We ran r2SCANh on Zn4CdMg3Si6As12S2 in P1, No. 1 and found that its formation energy is -0.47 eV/atom.
When V3PtN in C2/m is calculated with PET-OMat-S (machine-learned potential), the formation energy is -0.77 eV/atom.
We ran vdW-DF-C09 on Ba2IrPtIn4 in Amm2 (remark: doubtful: it includes the strain energy of another functional's geometry) and found that its formation energy is -0.53 eV/atom.
When a random solid solution of GaPAs (37.5% As) in P63mc, No. 186 is calculated with r2SCAN meta-GGA, the formation energy is -0.48 eV/atom.
When Ni5Pt2Mn in Cmmm, No. 65 is calculated with DFT-LDA (remark: doubtful: it includes the strain energy of another functional's geometry), the formation energy is -0.05 eV/atom.
We ran r2SCAN meta-GGA on SrMgC4 in C2/m and found that its formation energy is 0.02 eV/atom.
We ran DFT-LDA on Be2SrPAs in I4mm, No. 107 and found that its formation energy is -0.70 eV/atom.
When Ir3Ni2Sr in P6/mmm, No. 191 is calculated with GGA-PBEsol, the formation energy is -0.11 eV/atom.
We ran optB88-vdW on Al2Y6C in Fm-3m, No. 225 and found that its formation energy is -0.40 eV/atom.
When RuCr3Sr8O16 in I422, No. 97 is calculated with r2SCAN+U, the formation energy is -2.74 eV/atom.
When IrCuCa2O6 in C2/m, No. 12 is calculated with r2SCAN meta-GGA, the formation energy is -1.80 eV/atom.
When RhCu2Al in F-43m is calculated with GGA-PBEsol, the formation energy is -0.37 eV/atom.
We ran r2SCAN meta-GGA on Sb3O13P3 in P21/m, No. 11 and found that its formation energy is -1.87 eV/atom.
We ran GGA-PBEsol on Sr3BaAsSbBr2 in Pm, No. 6 and found that its formation energy is -1.59 eV/atom.
We ran GGA-PBEsol on cubic Laves phase Co2Hf and found that its formation energy is -0.41 eV/atom. Experimentally, Co2Hf (Fd-3m) has a formation enthalpy of -118 kJ/mol (by direct synthesis calorimetry).
We ran HSE06 hybrid DFT on Ir3Au5 in P4/mmm (remark: doubtful: it includes the strain energy of another functional's geometry) and found that its formation energy is 0.45 eV/atom.
When SnNiScLi in F-43m, No. 216 is calculated with MACE-MPA-0+D3(BJ) (machine-learned potential), the formation energy is -0.70 eV/atom.
We ran OFR2 on Sc2NiAg in Fm-3m and found that its formation energy is -0.33 eV/atom.
We ran r2SCAN+U on Cr4O7 in P-1, No. 2 and found that its formation energy is -2.20 eV/atom.
We ran r2SCAN meta-GGA on LiSr3MoO6 in C2/c and found that its formation energy is -2.73 eV/atom.
We ran r2SCAN+U on KCuO2 in Pmmm and found that its formation energy is -1.11 eV/atom.
We ran PET-OMAD-S (machine-learned potential) on Al2GaBAs4 in Pmm2 and found that its formation energy is -0.19 eV/atom.
We ran DFT-LDA on Al6PAs5 in P-4m2, No. 115 (remark: doubtful: it includes the strain energy of another functional's geometry) and found that its formation energy is -0.49 eV/atom.
We ran r2SCAN+rVV10 on SnLu2O4 in P212121, No. 19 and found that its formation energy is -3.11 eV/atom.
When SrCdInGa2 in I-4m2 is calculated with r2SCAN meta-GGA, the formation energy is -0.45 eV/atom.
When Ge7SiTe8 in Fm-3m, No. 225 is calculated with r2SCAN+rVV10, the formation energy is 0.01 eV/atom.
When Sr3MnSb2O9 in P-3m1 is calculated with r2SCAN+U, the formation energy is -2.47 eV/atom.
When Mn3Sm2Sb4S12 in P-1, No. 2 is calculated with r2SCAN meta-GGA, the formation energy is -1.03 eV/atom.
We ran r2SCAN+rVV10 on GaRb2CsAs2 in Ibam, No. 72 and found that its formation energy is -0.56 eV/atom.
When NpCl3 in P63/m is calculated with r2SCAN meta-GGA, the formation energy is -2.46 eV/atom. In the lab, NpCl3 (P63/m) shows a formation enthalpy of -904 kJ/mol (hexagonal, 298 K).
When Ge2TaNbS4 in P-6m2, No. 187 is calculated with r2SCAN meta-GGA, the formation energy is -0.79 eV/atom.
We ran r2SCAN meta-GGA on Cu6ZnIn in Pmm2 and found that its formation energy is -0.03 eV/atom.